CaAu4Zn2 (I4/mmm) by r2SCAN -> calculated VBM–CBM gap 0.00 eV
monoclinic GeSi₂C₃ (Cm), +2% biaxial strain in the (001) plane by HSE03 -> calculated VBM–CBM gap 1.12 eV
AsBrF2 (Pca21) by HSE06 -> calculated VBM–CBM gap 5.31 eV
Al5P3Sb2 (R3m) by optB88-vdW -> calculated VBM–CBM gap 0.61 eV
rhombohedral In₃Se₄ (R3̄m) by r2SCAN+rVV10 -> calculated VBM–CBM gap 0.00 eV; vs lab value: In3Se4 (phase not stated): optical gap = 0.55 eV (approximate, self-doped n-type)
BaAl2B2O7 (Cmcm) by HSE06 -> calculated VBM–CBM gap 7.01 eV; vs lab value: BaAl2B2O7 (R32): optical gap = 6.19 eV
tetragonal Mg₃BN₃ (P4/mmm), -1% uniaxial strain along [001] by HSE06 -> calculated VBM–CBM gap 1.17 eV
tetragonal AgAuZnGeTe₄ (I4̄), on the lattice of AgAuCdGeTe4 by LDA -> calculated VBM–CBM gap 0.00 eV
Ni4Cu (C2/m) by BLYP -> calculated VBM–CBM gap 0.00 eV
VO(AsO4) (Cc) by HSE06 -> calculated VBM–CBM gap 3.67 eV
tetragonal Mn₂Rh₅CuB₂ (P4/mbm) by r2SCAN -> calculated VBM–CBM gap 0.00 eV
cubic Ti₃Rh₄Al₈ (Fm3̄m) by r2SCAN -> calculated VBM–CBM gap 0.00 eV
monoclinic NaTlAgCl₃ (P2₁/m) by HSE06 -> calculated VBM–CBM gap 3.43 eV
cubic Co₃GaC (Pm3̄m) by r2SCAN -> calculated VBM–CBM gap 0.00 eV
orthorhombic C₂N₂S₃ (Pnma) by HSE12s -> calculated VBM–CBM gap 3.95 eV
monoclinic Ga₇P₂As₃Sb₂ (Cm) by HSE06 -> calculated VBM–CBM gap 0.93 eV
tetragonal YSnSe (I4/mmm) by HSE06 -> calculated VBM–CBM gap 0.00 eV
rhombohedral CdGa₄P₄Se (R3m) by HSE06 -> calculated VBM–CBM gap 2.15 eV
rhombohedral Ni(SO₄)₂ (R3) by HSE06 -> calculated VBM–CBM gap 1.62 eV
monoclinic KHfO₃(110) slab (C2/c), 7.7 Å film by HSE06 -> calculated VBM–CBM gap 4.35 eV
Li2S (Pnma), -0.5% biaxial strain in the (100) plane by HSE06 -> calculated VBM–CBM gap 4.93 eV
monoclinic NiVO₄(110) slab (C2/c), 13.6 Å film by HSE06 (remark: doubtful: the run may have ended in a false, metastable or unconverged electronic or spin state) -> calculated VBM–CBM gap 0.00 eV
orthorhombic Sr₂NiSn₃ (Fmmm) by r2SCAN -> calculated VBM–CBM gap 0.00 eV
orthorhombic Li₃AsSe₄ (Pmn2₁) by HSE06 -> calculated VBM–CBM gap 2.36 eV
monoclinic Ti₂HfMoC₄ (C2/m), +0.75% biaxial strain in the (001) plane by r2SCAN+D3(BJ)-ATM+SOC -> calculated VBM–CBM gap 0.00 eV
orthorhombic ordered Cd₀.₅Hg₀.₅Te (Pmn2₁) by HSE06 -> calculated VBM–CBM gap 0.81 eV
rhombohedral Al₄C₃ by optB88-vdW -> calculated VBM–CBM gap 1.47 eV; vs lab value: band gap = 2.0 eV (approximate value)
monoclinic Ag₂SnPbBr₆ (Cm), +2% biaxial strain in the (001) plane by B1WC -> calculated VBM–CBM gap 3.59 eV
rhombohedral Mg₂₃OsMo₈O₄₈ (R3) by HSE06 -> calculated VBM–CBM gap 2.52 eV
monoclinic KAg₂PO₃S (Cm), on the lattice of KNa2PO3S by LDA -> calculated VBM–CBM gap 1.06 eV
tetragonal La₃PbN₂ (I4/mmm) by HSE06 -> calculated VBM–CBM gap 0.00 eV
rhombohedral Cd₃HgSb₄As₄ (R3m), +3% biaxial strain in the (0001) plane by HSE06 -> calculated VBM–CBM gap 0.00 eV